Computed values

La2IrAu (P21/m) / r2SCAN / volume 25.9 Å³ per atom
Ga3InSe2S2 (Pm, #6), 2D sheet, 2-layer stack / SevenNet-0+D3(BJ) (machine-learned potential) / cleavage energy 0.28 J/m²
ZnCuScEr (P4/nmm, #129) / r2SCAN / density 7.39 g/cm³ / energy above competing phases 24 meV/atom / states at Fermi level 0.73 per eV per atom
LiBiPoI2 (R3m) / r2SCAN / net magnetic moment 0.00 μB per atom
6R-tantalum(IV) sulfide (R3m, #160) / r2SCAN+rVV10 / volume 19.4 Å³ per atom [experimental value: TaS2 (Fmm2): volume = 35.06 Å³/atom (diffraction)]
C54-titanium disilicide, -1.5% [010] uniaxial strain / LDA / density of states within about 0.2 eV of the Fermi level 0.351 states/eV per atom / energy relative to the unstrained cell 3.278 meV/atom / uniaxial stress, positive in tension -5.362 GPa
SrPdO2 (Cmcm) / r2SCAN / density 6.18 g/cm³ / energy above competing phases 106 meV/atom / cohesive energy 4.68 eV/atom
Li4CrReO6 (C2) / r2SCAN+rVV10 / density 5.86 g/cm³ / energy above competing phases 39 meV/atom / cohesive energy 5.12 eV/atom
SnICl (P21/m, #11) / G0W0 with spin-orbit coupling / calculated band gap 3.55 eV
CdCN2 (cadmium cyanamide) (R-3m, #166) / LDA / volume 12.7 Å³ per atom [experimental value: volume = 13.10 Å³/atom (diffraction)]
Co2Fe3W4Si3 (Amm2, #38) / r2SCAN / density 12.49 g/cm³ / cohesive energy 5.99 eV/atom / states at Fermi level 0.64 per eV per atom
LiBe2BO3F2 (P21, #4) / r2SCAN / formation energy -2.99 eV per atom
IrSbSe (Pmn21, #31) / HSE06 / calculated band gap 0.81 eV
zinc-blende silicon carbide / r2SCAN / mean electron effective mass 0.29 electron masses [experimental value: electron mass = 0.31 m_e (zincblende)]
Mn4Ni3F14 (C2/m, #12) / r2SCAN+U / volume 12.0 Å³ per atom
MnCoBa2O6 (Cmc21, #36) / r2SCAN+U / calculated least direct gap 1.35 eV
ZrNb3N4 (P-6m2, #187) / r2SCAN / lowest optical phonon at the zone centre (negative if imaginary) 115.5 cm⁻¹
In2IrCo (Fm-3m, #225) / PBEsol / net magnetic moment 0.00 μB per atom
In2BaLiI5 (Cmc21, #36) / HSE06 / calculated band gap 2.56 eV
NiF3 (nickel trifluoride) (R-3, #148), element: Li / r2SCAN+U / calculated band gap once filled with Li 5.20 eV
GdCaNaF6 (P3, #143) / r2SCAN / volume 12.4 Å³ per atom
AlN (aluminum nitride), at 8 GPa / PET-OMat-S (machine-learned potential) / lowest optical phonon at the zone centre (negative if imaginary) 228.7 cm⁻¹
Au2ThN (Cmcm, #63) / r2SCAN / formation energy -1.07 eV per atom
PdMgSr (P4/nmm, #129) / r2SCAN, from the optical spectrum / plasma energy of the free electrons 3.96 eV